compound  space group  system  method  remark  result  measured
Sc2MnPt9  P4/mmm  -  r2SCAN meta-GGA  -  site moments (Mn) 4.13 μB  -
Sn₃F₈ (tritin octafluoride)  P2₁/c  p-type carriers  HSE06 + spin-orbit coupling  -  Seebeck coefficient at 600 K (doping 1e+18 per cm³) 754 μV/K; Seebeck coefficient at 600 K (doping 1e+19 per cm³) 556 μV/K; Seebeck coefficient at 600 K (doping 1e+20 per cm³) 358 μV/K; Seebeck coefficient at 600 K (doping 1e+21 per cm³) 164 μV/K  -
Mn₁₇Y₂C₃  R3  -  r2SCAN meta-GGA  -  resistivity times mean free path along worst axis 49.6 ×10⁻¹⁶ Ω m²; spin polarisation of current 13 %  -
CuAl2AsSe2  I-4m2  electrons  HSE06 + spin-orbit coupling  -  highest power factor over relaxation time (with a coefficient of at least 100 microvolt per K, 300 K) 1.9 ×10¹⁰ W/(m K² s); highest power factor over relaxation time (with a coefficient of at least 100 microvolt per K, 600 K) 9.4 ×10¹⁰ W/(m K² s); highest power factor over relaxation time (with a coefficient of at least 100 microvolt per K, 900 K) 34 ×10¹⁰ W/(m K² s)  -
AlAu₅Ag  P4/mmm  -  r2SCAN meta-GGA  -  elastic constant (C11) 153 GPa; elastic constant (C12) 112 GPa; elastic constant (C13) 120 GPa; elastic constant (C33) 151 GPa; elastic constant (C44) 39.0 GPa; elastic constant (C66) 14.6 GPa  -
Sc₃GeS₂(112̄0) surface  P3̄m1  thickness t = 3.7 Å  HSE06 hybrid DFT  doubtful: it includes the strain energy of another functional's geometry  surface energy 1.1 J/m²  -
baddeleyite (zirconium(IV) oxide)  -  F–Ti defect pair (F_O–Ti_Zr)  r2SCAN meta-GGA  -  binding energy (positive if they attract) (F_O(+1) + Ti_Zr(0) → F_O–Ti_Zr(+1)) 0.11 eV; binding energy (positive if they attract) (F_O(+1) + Ti_Zr(-1) → F_O–Ti_Zr(0)) 0.43 eV  -
PtPdLa₂  Amm2  -  r2SCAN meta-GGA  -  interband ε2 (3 eV) 14; interband ε2 (5 eV) 8.0  -
AgPtLa₂Ge₄  Amm2  -  r2SCAN meta-GGA  -  nearest neighbours (Pt–Ge) 2.47 Å; nearest neighbours (Ag–Ge) 2.50 Å; nearest neighbours (La–Ge) 3.25 Å; nearest neighbours (La–Ag) 3.33 Å  -
ordered Mg₀.₂₅Zn₀.₇₅S  I4̄2m  substitutional Al impurity at the Zn site, Wyck. 2b, frac. coords. 0 0 0.5  DD-RSH-CAM  further charges may be stable  transition level above valence band (+1/-1) 4.34 eV; transition level below conduction band (+1/-1) 0.07 eV  -
Si₂CN₄(100) [Aea2] covered by ScAlO₃(100) [Pnma]  -  -  r2SCAN+rVV10 with HSE06 band edges  -  valence offset (film less substrate) -1.32 eV; conduction offset (film less substrate) -0.551 eV  -
a-Al₂O₃/Re₃Ag interface  -  -  r2SCAN meta-GGA  a learned potential made the glass  work function of the parted electrode 4.029 eV; unrelaxed work of separation 1.077 J/m²  -
IrB₃  P6̄m2  -  r2SCAN meta-GGA  -  states at the Fermi level 0.36 per eV per atom  -
La3Cu3Bi4  I-43d  Zr on La's site, in the growth that favours it most  r2SCAN+rVV10 with HSE06 band edges  -  formation energy with Fermi level in mid gap 1.13 eV  -
Co₂TbB₂  I4/mmm  -  MACE-MPA-0 (machine-learned potential)  not the ground state  lowest optical phonon at the zone centre (negative if imaginary) 140.4 cm⁻¹  -
Al₄PtY  Cmcm  -  r2SCAN meta-GGA  -  plasma frequency 4.49 eV; rms Fermi velocity 6.62 ×10⁵ m/s; resistivity times mean free path 17.3 ×10⁻¹⁶ Ω m²; lowest plasma frequency 2.81 eV; highest plasma frequency 5.14 eV; resistivity times mean free path along best axis 13.5 ×10⁻¹⁶ Ω m²  -
TaAlBaO₅  C2/c  p-type carriers  HSE06 + spin-orbit coupling  -  Seebeck coefficient at 600 K (doping 1e+18 per cm³) 779 μV/K; Seebeck coefficient at 600 K (doping 1e+19 per cm³) 581 μV/K; Seebeck coefficient at 600 K (doping 1e+20 per cm³) 383 μV/K; Seebeck coefficient at 600 K (doping 1e+21 per cm³) 189 μV/K  -
NaRb₄Cs₃Br₈  R3̄m  -  r2SCAN+rVV10  -  energy above hull 53 meV/atom; cohesive energy 3.10 eV/atom; density 3.53 g/cm³  -
RhSrO₆I  P312  -  DFT (PBEsol)  -  formation energy -1.3 eV per atom  -
ordered Ta₀.₇₅Nb₀.₂₅Pt₂  Immm  -  HSE06 hybrid DFT  -  calculated band gap 0.0 eV  -
RhAlCdO₄  P4₁22  -  HSE06 hybrid DFT  -  calculated least direct gap 3.48 eV; calculated band gap with spin-orbit coupling 3.40 eV  -
MgCaK₂Br₆  P2₁/c  -  r2SCAN+rVV10  -  energy above hull 17 meV/atom; cohesive energy 3.48 eV/atom; density 3.41 g/cm³  -
Sn₂Al₃CoSc₃  P31m  substitutional Cd impurity at the Al site, on 1 of 9 sublattice sites  r2SCAN meta-GGA  -  density of states within about 0.4 eV of the Fermi level 0.362 states/eV per atom  -
CoMn₂Ti₃  P4/mmm  -  r2SCAN meta-GGA  -  quadrupole coupling size (Co) 24.1 MHz; highest NQR line (Co) 5.17 MHz  -
ScWN3  P21/m  Sc on W's site, in equilibrium with the phases into which the crystal would decompose  r2SCAN with HSE06 band edges  further charges may be stable  formation energy with Fermi level in mid gap 3.30 eV  -
Bi₄Se₃  R3̄m  -  r2SCAN+D4  -  elongation of the equilibrium shape 1; flatness of the equilibrium shape 3.39; share of the equilibrium shape on its main form of face 64 %; mean surface energy of the equilibrium shape 0.25 J/m²; formation energy of a 5 nm particle -0.220 eV per atom; sphericity of the equilibrium shape 0.70  -
Sc₅N₄  R3̄m  -  r2SCAN meta-GGA  -  plasma frequency 2.38 eV; rms Fermi velocity 3.18 ×10⁵ m/s; resistivity times mean free path 31.3 ×10⁻¹⁶ Ω m²; lowest plasma frequency 1.25 eV; highest plasma frequency 2.78 eV; resistivity times mean free path along best axis 23.7 ×10⁻¹⁶ Ω m²  -
GaPtMnTi  F4̄3m  -  r2SCAN meta-GGA  -  sizes of spin moments (with spin-orbit coupling, Mn) 3.47 μB  -
Pt2Ga2Te5  P-3m1  -  r2SCAN+rVV10  -  volume 26 Å³ per atom  -
BaTlO6I  P312  -  r2SCAN meta-GGA  -  lowest optical phonon at the zone centre (negative if imaginary) 60.68 cm⁻¹; mean electronic relative permittivity 3.521; long-wavelength refractive index (mean over directions) 1.876  -
C₃H₈ON₂  Fdd2  -  r2SCAN+rVV10  -  volume 8 Å³ per atom  volume = 9.10 Å³/atom (180 K, diffraction)
InAg₂BSe₄  I4̄  CB electrons  r2SCAN + spin-orbit coupling  -  Seebeck coefficient at 900 K (doping 1e+18 per cm³) -367 μV/K; Seebeck coefficient at 900 K (doping 1e+19 per cm³) -189 μV/K; Seebeck coefficient at 900 K (doping 1e+20 per cm³) -68 μV/K  -